Computed values

Formula & Space group & System & Theory & Remark & Result & experiment \\
\hline
Na$_{4}$P$_{3}$ & #63 & - & DFT-r2SCAN & - & plasma frequency ω$_{p}$ 1.99 eV; rms electron group velocity at E$_{F}$ 4.93 ×10⁵ m/s; figure of merit ρ$_{0λ}$ 62.0 ×10⁻¹⁶ Ω m²; min. plasma freq. 0.40 eV; maximum plasma frequency 3.18 eV; ρ × λ (best axis) 24.0 ×10⁻¹⁶ Ω m² & - \\
CrNiSi & #62 & isolated P solute atom & DFT-r2SCAN & it replaces Si; with a chemical potential of -0.9 eV for the replaced atom & solution energy E$_{sol}$ (elemental solute reference) -1.41 eV & - \\
K$_{2}$Pd$_{3}$Te$_{4}$ & #69 & - & r²SCAN+rVV10 shifted to the HSE06 gap & - & calculated energy difference ΔE (absorption onset minus band gap) 0.38 eV; threshold energy for direct absorption of 10 per micrometer 1.55 eV; optical absorption coefficient for vertical transitions at a wavelength of 589 nm 34 per μm; ideal solar cell efficiency for a 0.5 μm thick absorber with direct absorption only 14.7 % & - \\
TlAu(IO$_{3}$)$_{4}$ & #5 & - & DFT-r2SCAN & - & atomic volume 16.7 Å3/atom & - \\
C$_{5}$H$_{5}$Cs & #62 & - & r²SCAN+rVV10 & - & zz component of the Cs electric-field-gradient tensor in its principal axis system -8.93 ×10²¹ V/m²; quadrupole asymmetry parameter for cesium 0.11; magnitude of the Cs quadrupole coupling constant 0.741 MHz; highest-frequency Cs NQR line 0.159 MHz & - \\
cubic Laves phase HfV$_{2}$ & - & - & optB86b-vdW & - & atomic volume 15.9 Å3/atom & volume = 16.80 Å³/atom (diffraction) \\
BaMgBiF & #129 & under biaxial strain of -1% in the (001) plane & MN15-L & - & calculated minimum direct band gap 0.937 eV & unstrained BaMgBiF (LaOAgS-type (1111) tetragonal, P4/nmm): band gap = 0.9 eV (powder, diffuse reflectance) \\
InSiP$_{3}$ & #62 & In vacancy, Δμ at the growth limit of lowest defect ΔH$_{f}$ & r²SCAN with HSE06 band edges & further charges may be stable & defect formation energy ΔH$_{D}$,q (q = 0, E$_{F}$ = E$_{V}$) 1.75 eV; defect formation energy ΔH$_{D}$,q (q = -1, E$_{F}$ = E$_{V}$) 1.76 eV; defect formation energy ΔH$_{D}$,q (q = -2, E$_{F}$ = E$_{V}$) 1.82 eV; defect formation energy ΔH$_{D}$,q (q = -3, E$_{F}$ = E$_{V}$) 1.96 eV & - \\
Pd4SnSb12 & Im-3 & - & r²SCAN+rVV10 & - & bulk elastic modulus 82 GPa & - \\
omega-Zr & P6/mmm & (10-10) surface, ending in half a plane of Zr over Zr & DFT-r2SCAN & - & tensile surface stress τ averaged over in-plane directions 1.4 N/m & - \\
Na$_{2}$GeTeO$_{6}$ & #163 & calculated at 600 K & DFT-r2SCAN & - & median group speed of heat-carrying modes in the direction of best heat conduction 2.7 km s⁻¹; median relaxation time of heat-carrying phonons along the highest-κ direction 3.5 ps & - \\
Rb$_{4}$RuO$_{4}$ & #87 & - & DFT-r2SCAN & - & ΔE$_{f}$ -1.36 eV atom⁻¹ & - \\
WC on InGaP2(110) & - & - & r²SCAN with HSE06 band edges & this method failed a lab check: a barrier's change between two contacts on one III–V crystal; this method failed a lab check: a barrier's change between two nitrides or other such compounds on Si or Ge & E$_{c}$ − E$_{F}$ at the interface 0.730 eV; E$_{F}$ − E$_{v}$ at the interface 1.00 eV & - \\
Sr2LaSbO6 & P21/c & - & DFT-r2SCAN & - & Pugh's ductility index (B/G) 2.22; longitudinal sound velocity v$_{L}$ 5.96 km s⁻¹; transverse acoustic velocity 3.16 km s⁻¹; average sound velocity 3.53 km s⁻¹; Debye temperature θ$_{D}$ 426 K; minimum lattice thermal conductivity 1.1 W/m-K & - \\
WMo$_{2}$N & #12 & - & DFT-r2SCAN & - & atomic volume 13.0 Å3/atom & - \\
Nb$_{4}$ZnSi & #124 & neutral Si vacancy, 24-atom host supercell, chemical potentials taken from the elemental phases & SOGGA & doubtful: it includes the strain energy of another functional's geometry & defect formation enthalpy ΔH$_{f}$ 4.32 eV & - \\
Mg$_{5}$HfPt$_{6}$ & #65 & - & DFT-r2SCAN & - & interband contribution to ε$_{2}$ at 0.5 eV 50; interband contribution to ε$_{2}$ at 0.75 eV 45; interband contribution to ε$_{2}$ at 1 eV 47; interband contribution to ε$_{2}$ at 1.25 eV 33; interband contribution to ε$_{2}$ at 1.5 eV 28; interband contribution to ε$_{2}$ at 2 eV 17 & - \\
BaNpCl$_{6}$ & #148 & - & r²SCAN+U & - & shortest Np–Cl bond length 2.62 angstrom; shortest Ba–Cl bond length 3.10 angstrom & - \\
double perovskite Ca$_{2}$GaNbO$_{6}$ & - & - & DFT-r2SCAN & - & root mean square displacement (RMSD) of Nb along the crystallographic a axis at 298 K 0.056 angstrom; RMS atomic displacement (Nb, b axis, 298 K) 0.055 angstrom; rms vibrational amplitude of niobium in the c direction at 298 K 0.055 angstrom; root mean square displacement (RMSD) of O along the crystallographic a axis at 298 K 0.077 angstrom; RMS atomic displacement (O, b axis, 298 K) 0.078 angstrom; rms vibrational amplitude of oxygen in the c direction at 298 K 0.078 angstrom & - \\
Ca3Mg3In2Ga & P-62m & (10-10) surface, ending in Ca over In & DFT-r2SCAN & - & work function Φ 3.18 eV & - \\
Ca$_{2}$TaMoO$_{6}$ & #14 & calculated at 600 K & r²SCAN+U & - & lattice contribution to the thermal conductivity along a within one grain of size 100 nm 2.8 W/m-K; b-axis lattice thermal conductivity of a single 100 nm grain 2.7 W/m-K; lattice thermal conductivity along the c axis within a single 100 nm grain 2.8 W/m-K & - \\
BeGeSb$_{2}$ & #122 & (1 1 0) slab, thickness t = 10.3 Å & PET-OMat-S (machine-learned potential) & - & surface energy γ 0.66 J m⁻² & - \\
Sb$_{2}$Se$_{2}$Te & #160 & shear strain of +2.25% between the [11$\bar{2}$0] and [1$\bar{1}$00] directions & r²SCAN+D3(BJ) & - & strain energy 1.451 meV/atom; shear component of the stress tensor 0.716 GPa & - \\
Sr$_{3}$Rh$_{4}$Sb$_{4}$ & #217 & - & DFT-r2SCAN & - & zz component of the Sr electric-field-gradient tensor in its principal axis system -12.7 ×10²¹ V/m²; quadrupole asymmetry parameter for strontium 0.00; magnitude of the Sr quadrupole coupling constant 93.7 MHz; highest-frequency Sr NQR line 15.6 MHz; zz component of the Rh electric-field-gradient tensor in its principal axis system -0.44 ×10²¹ V/m²; quadrupole asymmetry parameter for rhodium 0.00 & - \\
Mg$_{5}$VO$_{6}$ & #12 & neutral Mg vacancy (site 3 of 3), 36-atom simulation cell & DFT-HSE06 & doubtful & calculated largest energy gap near the Fermi level 2.543 eV & - \\
brownmillerite Sr2In2O5 & Ima2 & neutral Sr vacancy, Sr-rich & DFT-r2SCAN & - & defect formation enthalpy ΔH$_{f}$ 7.58 eV & - \\
EuSn(PO$_{4}$)$_{2}$ & #12 & - & DFT-r2SCAN & - & Eu 5d projected DOS at the Fermi level (states/eV per Eu atom) 0.00; Eu 4f projected DOS at the Fermi level (states/eV per Eu atom) 1.16; Sn 5s projected DOS at the Fermi level (states/eV per Sn atom) 0.004; Sn 5p projected DOS at the Fermi level (states/eV per Sn atom) 0.00; P 3p projected DOS at the Fermi level (states/eV per P atom) 0.001; O 2p projected DOS at the Fermi level (states/eV per O atom) 0.001 & - \\
cuspidine (Ca$_{4}$Si$_{2}$O$_{7}$F$_{2}$) & - & Si vacancy, Wyckoff 4e, x = 0.23, y = 0.19, z = 0.63 & r²SCAN with HSE06 band edges & - & 0–0 transition energy for electron capture starting from charge state -1 3.37 eV; structural relaxation energy after a defect of charge -1 captures an electron 2.32 eV; vertical emission energy for radiative electron capture by the -1 state 1.05 eV; full width at half maximum of the emission band at 300 K for electron capture at charge -1 0.94 eV & - \\
TlRuH$_{2}$Cl$_{8}$ & #2 & - & r²SCAN+rVV10 & - & shortest H–Cl bond length 1.40 angstrom; shortest Ru–Cl bond length 2.34 angstrom; shortest Tl–Cl bond length 2.59 angstrom & - \\
Ga3AlN4 & P-43m & - & DD-r²SCANH & - & calculated minimum direct band gap 4.099 eV & Ga3AlN4 (alloy, P63mc): band gap = 3.95 eV (film, 106 nm, 300 K, spectroscopic ellipsometry) \\
Cr$_{2}$Pd$_{9}$Te & #123 & - & DFT-r2SCAN & - & total magnetic moment per atom 0.00 μB/atom & - \\
FeV$_{2}$Se$_{4}$ & #8 & - & DFT-r2SCAN & - & hole effective mass along a direction 12° from [10$\bar{1}$] 1.1 m0; effective mass of holes in the b direction 2.1 m0; hole effective mass along a direction 30° from [101] 2.7 m0 & - \\